Laboratory data

When ErCuAs2 (P4/nmm, 8 atoms per cell, 293 K, diffraction) is measured, the conventional cell volume is 146.4 Å³.
Researchers measured SnO2 (rutile, P42/mnm, Z = 2) and found that its conventional cell volume is 71.67 Å³.
Researchers measured LaOF (γ (tetragonal), P4/nmm, Z = 2, 298 K, powder X-ray diffraction) and found that its conventional cell volume is 96.51 Å³.
Researchers measured Ce3Co11B4 (P6/mmm, 18 atoms per cell, diffraction) and found that its conventional cell volume is 218.8 Å³.
Researchers measured OsS2 (cubic, Pa-3, Z = 4) and found that its conventional cell volume is 177.4 Å³.
Researchers measured ZrP2H2O6 (P-3m1, Z = 1, diffraction) and found that its conventional cell volume is 141.8 Å³.
Researchers measured ZrIr (Pm-3m, 2 atoms per cell, diffraction) and found that its conventional cell volume is 36.53 Å³.
Researchers measured ZrOs2 (P63/mmc, Z = 4, polycrystal, powder X-ray diffraction) and found that its conventional cell volume is 200.2 Å³.
When Ba3AlP3 (Cmce, 56 atoms per cell, 200 K, diffraction) is measured, the conventional cell volume is 1693 Å³.
When CsMoP2HO9 (P21/c, 56 atoms per cell, diffraction) is measured, the conventional cell volume is 848.8 Å³.
When Tl2TeCl6 (Fm-3m, 36 atoms per cell, diffraction) is measured, the conventional cell volume is 1032 Å³.
Researchers measured Ni2In (β, NiAs type, P63/mmc, 6 atoms per cell) and found that its conventional cell volume is 77.1 Å³.
Researchers measured Sm2Ir2O7 (cubic pyrochlore, Fd-3m, Z = 8, powder, quoted from earlier report) and found that its conventional cell volume is 1100 Å³.
When BaTiO3 (cubic perovskite, Pm-3m, 5 atoms per cell, above 200 C) is measured, the conventional cell volume is 64.58 Å³.
When Ti2O3 (corundum type, R-3c, hexagonal axes, Z = 6) is measured, the conventional cell volume is 312.8 Å³.
When Cu3SbSe4 (I-42m, Z = 2, polycrystal, 97.8% dense, powder XRD) is measured, the conventional cell volume is 358.8 Å³.
Researchers measured C5H5ClN (P-1, 48 atoms per cell, 297 K, diffraction) and found that its conventional cell volume is 546.4 Å³.
When NaH2N (Fddd, 64 atoms per cell) is measured, the conventional cell volume is 754.3 Å³.
When Ca4TiN4 (P-1, Z = 2, diffraction) is measured, the conventional cell volume is 283.8 Å³.
Researchers measured ThZn2 (P6/mmm, Z = 1, X-ray diffraction) and found that its conventional cell volume is 65.12 Å³.
Researchers measured Ca2SiO4 (P21/c, 28 atoms per cell, diffraction) and found that its conventional cell volume is 346.2 Å³.
When Li3Hg (Li3Bi type, cubic, Fm-3m, Z = 4) is measured, the conventional cell volume is 280.8 Å³.
Researchers measured YSi (orthorhombic Cmcm, Cmcm, 8 atoms per cell, 300 K, powder XRD) and found that its conventional cell volume is 171.8 Å³.
Researchers measured Ti3Cu3O (Fd-3m, 112 atoms per cell, diffraction) and found that its conventional cell volume is 1420 Å³.
Researchers measured LaFePO (ZrCuSiAs structure, P4/nmm, Z = 2) and found that its conventional cell volume is 133.8 Å³.
When GaSe (δ, P63mc, 16 atoms per cell, single crystal, X-ray diffraction) is measured, the conventional cell volume is 390.6 Å³.
Researchers measured MnGeRu2 (Fm-3m, 16 atoms per cell, powder) and found that its conventional cell volume is 214.4 Å³.
Researchers measured CuCl (F-43m, 8 atoms per cell, diffraction) and found that its conventional cell volume is 159.2 Å³.
When Ca2ZnSi2O7 (melilite type, tetragonal, P-421m, Z = 2) is measured, the conventional cell volume is 310.3 Å³.
When C3H6P3O2N3Cl4 (Cmc21, Z = 4, 293 K, diffraction) is measured, the conventional cell volume is 1275 Å³.
Researchers measured FeC3SO3 (P-1, 32 atoms per cell, 180 K, diffraction) and found that its conventional cell volume is 547.9 Å³.
When AgH6C6NO4 (P21/c, Z = 4, 296 K, diffraction) is measured, the conventional cell volume is 719 Å³.